Simulation summary

Q: What does rev-vdW-DF2 give for a free-standing 2D crystal of r-BN (number of layers: 2)?
A: The cleavage energy is 0.38 J m-2.

Q: What does r²SCAN ΔSCF with a full core hole give for the +0.5%-strained, O-bridged dimer structure HO–Si–O–Si–CN?
A: The N 1s core-level shift is -0.86 eV, the Si 2p chemical shift for the left atom is 1.33 eV and the 2p core-level shift (CLS) of the right-hand silicon atom is 1.54 eV.

Q: What does r²SCAN give for GdRh$_{3}$Si$_{2}$ [P6/mmm]?
A: The crystal density is 9.04 g/cm3, the energy above the lowest-energy combination of other phases is 48 meV/atom, the atomisation energy per atom is 6.01 eV per atom and the density of states at the Fermi level is 0.24 per eV per atom.

Q: What does r²SCANh give for KTaO$_{3}$ [Pm$\bar{3}$m]?
A: The theoretical E$_{g}$^dir is 4.07 eV, the theoretical band gap with SOC is 3.29 eV, the crystal density is 7.06 g/cm3 and the energy above the lowest-energy combination of other phases is -86 meV/atom.
Experimentally, KTaO3 (Pm-3m) has a smallest direct gap of 4.15 eV (295 K, spectroscopic ellipsometry), a band gap of 3.42 eV and a density of 6.97 g/cm³ (perovskite).

Q: What does SevenNet-0 (machine-learned potential) give for ordered ZnS$_{0.5}$Se$_{0.5}$ [P3m1] (+0.8% (0001) biaxial strain) (remark: without LO-TO splitting)?
A: The highest-frequency Γ mode without LO–TO splitting is 259 cm⁻¹.

Q: What does r²SCAN+rVV10 give for Ca$_{3}$CrN$_{3}$ [P6$_{3}$/m] (wavelength: 633, thickness: 10)?
A: The solar absorptance of a flat surface is 73 %, the luminous transmittance T$_{lum}$ at a film thickness of 10 nm is 48 % and the width of the spectral range with hyperbolic behavior is 0.00 eV.

Q: What does r²SCAN+rVV10 give for half-Heusler ScPdBi [F-43m]?
A: The E$_{f}$ is -0.91 eV per atom.

Task: estimate the GGA-PBEsol result for Re$_{2}$C [P6$_{3}$/mmc].
Answer: crystal density 18.68 g/cm3 and density of states at the Fermi level 0.25 per eV per atom